First-principles data

compound, symmetry, system, experiment, theory, remark, result
Sr2YAlS5, Cmc2_1, -, -, r²SCAN, -, elastic constant (C44) 24.0 GPa; elastic constant (C55) 38.6 GPa; elastic constant (C66) 33.6 GPa
Rb3DySc2Te6, C2/m, -, -, r2SCAN+rVV10, -, mean Bader basin volume (Rb) 29.3 Å³; mean Bader basin volume (Dy) 17.9 Å³; mean Bader basin volume (Sc) 12.2 Å³; mean Bader basin volume (Te) 47.5 Å³
C40 tantalum digermanide, P6_422, -, volume 15.79 Å³/atom (diffraction), HSE, -, volume 16.0 Å³ per atom
RbAg5Cl8, P-1, -, -, r2SCAN+rVV10, -, energy above hull 40 meV/atom; cohesive energy 2.81 eV/atom; density 4.55 g/cm³
hexagonal LaCl3, P63/m, at 300 K, -, r2SCAN+rVV10, -, frequency below which heat is carried (50%) 47 cm-1; frequency below which heat is carried (90%) 147 cm-1
SrGe4O9, P321, interstitial N, -, r²SCAN, with one O atom pushed out of its site, volume that one added N atom takes up 9.4 Å³
SrHf4Te8, C2/m, -, -, r2SCAN+rVV10, -, "electrons per atom (filled shells, Hf 5d) 2.9; electrons per atom (filled shells, Te 5s) 1.8; band centre from the Fermi level (filled shells, Te 5s) -11.80 eV; electrons per atom (filled shells, Te 5p) 4.5; band centre from the Fermi level (filled shells, Te 5p) -3.40 eV"
Ti9ZnAl2, P4/mmm, -, -, r²SCAN, -, mean Bader basin volume (Ti) 14.6 Å³; mean Bader basin volume (Zn) 21.7 Å³; mean Bader basin volume (Al) 22.3 Å³
As2S5, C2/c, -, As2S5 (amorphous): optical gap 2.2 eV (optical absorption edge), GW (G0W0 from r2SCAN), -, calculated band gap 2.41 eV
Y4BiS2, Cmcm, -, -, r2SCAN+rVV10, -, quadrupole coupling size (S) 2.64 MHz; highest NQR line (S) 1.50 MHz
Zr2Ta3Ge4, P2_1/c, -, -, r²SCAN, -, "electrons per atom (filled shells, Zr 4d) 3.1; band centre from the Fermi level (filled shells, Zr 4d) -2.75 eV; electrons per atom (filled shells, Ta 5d) 4.2; band centre from the Fermi level (filled shells, Ta 5d) -2.98 eV; electrons per atom (filled shells, Ge 4s) 1.3; band centre from the Fermi level (filled shells, Ge 4s) -10.07 eV"
Pb2ZrTiO6, Cm, holes, -, r2SCAN+SOC, -, highest power factor over relaxation time (300 K) 12 ×10¹⁰ W/(m K² s); highest power factor over relaxation time (600 K) 34 ×10¹⁰ W/(m K² s); highest power factor over relaxation time (900 K) 54 ×10¹⁰ W/(m K² s)
AgIn3Sb2Te2, P-4m2, -, -, r2SCAN+rVV10, -, energy above hull 12 meV/atom; cohesive energy 2.97 eV/atom; density 5.79 g/cm³; formation energy with spin-orbit coupling -0.256 eV/atom
Co2NiSi2, P4/mbm, -, -, r²SCAN, -, field gradient Vzz (Co) -1.61 ×10²¹ V/m²; field gradient's asymmetry (Co) 0.03; quadrupole coupling size (Co) 16.4 MHz; highest NQR line (Co) 3.51 MHz; field gradient Vzz (Ni) -3.87 ×10²¹ V/m²; field gradient's asymmetry (Ni) 0.00
YScAl, P-62m, -, -, r²SCAN, -, unscreened plasma energy of free electrons 2.80 eV; least unscreened plasma energy over polarisations 1.08 eV; lowest plasmon 13.23 eV; plasmonic quality −ε1/ε2 at 633 nm 0.35; sunlight absorbed by an opaque piece 46 %; daylight through a 10 nm film 36 %
ZnPbAsSb, Cc, same cell size and shape as ZnSnAsSb, -, HSE, doubtful, calculated smallest direct gap 0.202 eV